compound  symmetry  case  method  remark  result  measured
SrRhZn2  Cmcm  -  r2SCAN  -  field gradient Vzz (Zn) 5.69 ×10²¹ V/m²; field gradient's asymmetry (Zn) 0.23; quadrupole coupling size (Zn) 16.8 MHz; highest NQR line (Zn) 4.98 MHz  -
Ta  Im-3m  uniaxially strained by -1.2% along [111]  spline MEAM (force field)  -  volume 18.3 Å³/atom  unstrained Ta (Im-3m): volume = 18.01 Å³/atom (diffraction)
Hf4Co5Zn  P4/mmm  -  r2SCAN  -  net magnetic moment 0.29 μB/atom  -
La2CoPtC  P4/mmm  -  MACE-MPA-0 (machine-learned potential)  -  volume 20.1 Å³/atom  -
Rb2Zn3PdF12  R-3m  -  r2SCAN shifted to the HSE06 gap  -  refractive index at long wavelengths 1.60; electronic permittivity 2.57; refractive index at 589 nm 1.66; birefringence at long wavelengths 0.029; birefringence at 589 nm 0.034; onset of direct absorption at 1 per μm 2.80 eV  -
La2Pd4Pt2Si  I4/mmm  -  r2SCAN  -  nearest neighbours (Pt–Si) 2.35 Å; nearest neighbours (Pd–Si) 2.41 Å; nearest neighbours (La–Pt) 3.11 Å  -
AgF  P6_3/mmc  p-type conduction  HSE06 + SOC  -  highest power factor over relaxation time (300 K) 32 ×10¹⁰ W/(m K² s); highest power factor over relaxation time (600 K) 53 ×10¹⁰ W/(m K² s); highest power factor over relaxation time (900 K) 65 ×10¹⁰ W/(m K² s)  -
SrTiO3  -  Sr migration by the vacancy mechanism, tetragonal, charge -2  HSE06  In 80 sites r2SCAN's value is 4.21 eV, so it may not be converged with the cell's size; r2SCAN's value in the smaller cell, where this and the later corrections are taken, differs from the larger cell's by 0.23 eV; not checked against measurements  migration barrier (one hop, over the shortest distance, 3.90 Å) 3.79 eV  -
hexagonal BaAg5(0001)/monoclinic ScAl3N4(010) [wurtzite (11-20)] stack  -  -  r2SCAN+rVV10 with HSE06 band edges  this method failed a lab check: a barrier's change between two metals on one substrate  electron barrier 2.27 eV; hole barrier 2.77 eV  -
A15 W3Si  -  Al-on-Si substitution, 1 out of 8  r2SCAN-L  doubtful: it includes the strain energy of another functional's geometry  substitution energy -0.48 eV  -
stannite-type Cu2ZnGeTe4  -  -  r2SCAN+rVV10  -  resistivity times mean free path along worst axis 594 ×10⁻¹⁶ Ω m²  -
Co32B30Fe27Mo11 metallic glass  -  -  r2SCAN  a learned potential made the glass  density 7.945 g/cm³; mean coordination 11.913; mean bond length 2.425 Å; formation energy -0.004 eV/atom  -
V2Ir3Pt  Cmmm  -  r2SCAN  -  volume 14.0 Å³/atom  -
SrMo3(BO3)4  P1  -  r2SCAN+U  -  gap slope with pressure -3.2 meV/GPa; calculated gap slope with log volume 0.48 eV; calculated least direct gap slope with log volume 0.45 eV; log moment slope with log volume 0.21; hydrostatic bulk modulus 149 GPa  -
K3NaFe2O8  P-3m1  -  r2SCAN+U  -  gap slope with pressure 9.4 meV/GPa; calculated gap slope with log volume -0.33 eV; calculated least direct gap slope with log volume -0.36 eV; log moment slope with log volume 0.07; hydrostatic bulk modulus 35.0 GPa  -
MgSnSb2  I-42d  -  HSE06  -  volume 34.6 Å³/atom  -
HfTa3Ni2  Fmm2  -  r2SCAN  -  formation energy -0.25 eV/atom  -
In6LuScO2  Fm-3m  using the Y6LuScO2 cell parameters  HSEsol  -  density of states within about 0.2 eV of the Fermi level 0.617 states/eV per atom  -
Ca5Si2N6  C2/m  Si vacancy, site 4i at 0.33 0 0.43, in the growth that favours it most  r2SCAN with HSE06 band edges  -  formation energy with Fermi level at valence band top (charge -4) 11.07 eV  -
Ca4MgGa2  R-3m  -  r2SCAN  -  wavelength (dip in reflectance) 580 nm; reflectance (dip in reflectance) 43 %  -
CsOsF6  R-3m  -  SOGGA  -  lowest optical phonon at the zone centre (negative if imaginary) -25.51 cm⁻¹  -
Mn4Co3Ni  I4/mmm  -  r2SCAN  -  absorption of a small sphere in water (400 to 700 nm) 10 μm²/μm³; absorption of a small sphere in water (700 to 1350 nm) 7.2 μm²/μm³  -
ScPd7Si2  I4/mmm  -  r2SCAN  -  permittivity at 633 nm (ε1) 4.1; permittivity at 633 nm (ε2) 27  -
Mg2GeO4  Imma  -  r2SCAN  -  mean electron effective mass 0.34 m_e  -